tetragonal AlP (P4_2/mnm), for T = 600 K | DFT (r2SCAN) | lattice heat conductivity: 22 W/m·K | lattice thermal conductivity κ_l in the absence of isotopic disorder: 22 W/m·K | phonon thermal conductivity κ_ph in grains of size 100 nm: 13 W/m·K | phonon thermal diffusivity: 12 mm²/s | volumetric heat capacity at constant volume: 1.83 MJ/(m³ K) | heat-capacity-weighted anharmonic phonon linewidth as a percentage of frequency: 1.1
hexagonal ScAgSn (P-62m) | r²SCAN + SOC (remark: The undoped crystal's own electrons and holes change the coefficient by 10 μV/K or more up to 10²¹ per cm³ at 300 K, up to 10²¹ at 600 K and up to 10²¹ at 900 K, and the second set's often at heavier doping and lower temperature too. Those values, of which some even have their sign reversed, hang on the overlap, and on giving electrons and holes the same relaxation time. r2SCAN can close a real gap. HSE06 gives these bands no gap) | Seebeck coefficient S of the undoped material at room temperature: -10 μV K⁻¹ | Seebeck coefficient S of the undoped material at 600 K: -6 μV K⁻¹ | Seebeck coefficient S of the undoped material at 900 K: 8 μV K⁻¹
orthorhombic SrZnO2 (Pnma), at p = 12 GPa | hybrid DFT (HSE06) | calculated lowest direct band-gap energy E_dir: 3.912 eV; vs experiment: SrZnO2 (Pnma): band gap = 3.95 eV (nanostructure, optical absorption edge)
trigonal YAgZnF6 (P-31c), free holes | HSE06 + SOC (remark: The holes are so heavy that they may hop rather than move in bands, which the calculation assumes) | Seebeck coefficient S at T = 900 K and doping concentration 1e+18 cm⁻³: 866 μV K⁻¹ | Seebeck coefficient S at T = 900 K and doping concentration 1e+19 cm⁻³: 668 μV K⁻¹ | Seebeck coefficient S at T = 900 K and doping concentration 1e+20 cm⁻³: 469 μV K⁻¹ | Seebeck coefficient S at T = 900 K and doping concentration 1e+21 cm⁻³: 269 μV K⁻¹